Calculated properties

Within PET-MAD, anharmonic (SCPH), at 300 K, on a structure that the potential relaxed and DFT didn't, CsMoReO7 [No. 36] (temperature: 300) is found to have a volume at 300 K by SCPH in a learned potential of 16.56 Å³ per atom and a vibrational entropy at 300 K by SCPH in a learned potential of 249 J/(mol K).
Within DFT (r2SCAN), TiNiAu2 [No. 59] is found to have an energy above hull of 72 meV/atom, a cohesive energy of 4.38 eV/atom, a states at Fermi level of 0.48 per eV per atom, an unenhanced Sommerfeld coefficient of 4.52 mJ/(mol K²), a density of 13.79 g/cm³ and a formation energy with spin-orbit coupling of -0.369 eV/atom.
Within DFT (r2SCAN), Ti3Nb2Pd [P4/mmm] is found to have an energy above hull of 50 meV/atom, a cohesive energy of 5.35 eV/atom, a states at Fermi level of 1.03 per eV per atom, an unenhanced Sommerfeld coefficient of 14.64 mJ/(mol K²) and a density of 7.17 g/cm³.
TlFeSe2 [No. 12] was studied in r²SCAN+rVV10, where its vibrational entropy (50 K) equals 46.4 J/(mol K), its vibrational entropy (100 K) equals 89.2 J/(mol K), its vibrational entropy (200 K) equals 146.8 J/(mol K), its vibrational entropy (298 K) equals 184.0 J/(mol K), its vibrational entropy (600 K) equals 252.0 J/(mol K) and its vibrational entropy (1000 K) equals 302.8 J/(mol K).
BaCaSn [No. 62] was studied in DFT (r2SCAN), where its isochoric heat capacity (50 K) equals 40.8 J/(mol K), its isochoric heat capacity (100 K) equals 61.8 J/(mol K), its isochoric heat capacity (200 K) equals 71.1 J/(mol K), its isochoric heat capacity (298 K) equals 73.2 J/(mol K), its isochoric heat capacity (600 K) equals 74.4 J/(mol K) and its isochoric heat capacity (1000 K) equals 74.7 J/(mol K).
TaVRh [P4mm] was studied in DFT (r2SCAN), where its energy above hull equals 67 meV/atom, its cohesive energy equals 6.38 eV/atom, its states at Fermi level equals 0.62 per eV per atom, its unenhanced Sommerfeld coefficient equals 4.38 mJ/(mol K²), its density equals 12.43 g/cm³ and its formation energy with spin-orbit coupling equals -0.356 eV/atom.
Within DFT (r2SCAN), Ti4C2ON [No. 10] is found to have an energy above hull of 9 meV/atom, a cohesive energy of 6.93 eV/atom, a states at Fermi level of 0.36 per eV per atom, an unenhanced Sommerfeld coefficient of 6.80 mJ/(mol K²) and a density of 5.16 g/cm³.
Al3BC [P63cm] was studied in r²SCAN, harmonic, at constant volume, where its harmonic heat capacity at 298 K by r2SCAN equals 85.0 J/(mol K).
TaNiS5 [No. 63] was studied in r²SCAN+rVV10, where its energy above hull equals 83 meV/atom, its cohesive energy equals 4.75 eV/atom, its states at Fermi level equals 0.21 per eV per atom, its unenhanced Sommerfeld coefficient equals 3.50 mJ/(mol K²), its density equals 5.13 g/cm³ and its formation energy with spin-orbit coupling equals -0.662 eV/atom.
Ti2Zr2O [No. 123] was studied in PBEsol+DMFT, where its electronic heat capacity coefficient γ equals 16.125 mJ/(mol K²).
CsPuIrO6 [No. 12] was studied in DFT (r2SCAN), where its energy above hull equals 47 meV/atom, its cohesive energy equals 5.00 eV/atom, its states at Fermi level equals 0.17 per eV per atom, its unenhanced Sommerfeld coefficient equals 3.60 mJ/(mol K²), its density equals 7.50 g/cm³ and its formation energy with spin-orbit coupling equals -1.956 eV/atom.
Experiment gives Ta (Im-3m) a Grüneisen parameter of 1.75 (293 K, from expansion), a heat capacity of 25.3 J/(mol K) (273 to 373 K, mean over range) and a standard entropy of 41.5 J/(mol K) (298.15 K, evaluated compilation). Experiment gives Ta (body-centered cubic, Im-3m) a linear thermal expansion coefficient of 6.5 10⁻⁶/K. A15 tantalum metal (Ta) was studied in DFT-PBEsol, where its lowest optical phonon at the zone centre (negative if imaginary) equals 32.57 cm⁻¹, its mean linear thermal expansion coefficient at 300 K equals 5.405 10⁻⁶/K, its mean Grüneisen parameter at 300 K equals 1.465, its heat capacity at constant pressure at 300 K equals 25.13 J/(mol K) and its entropy at 298.15 K equals 41.81 J/(mol K).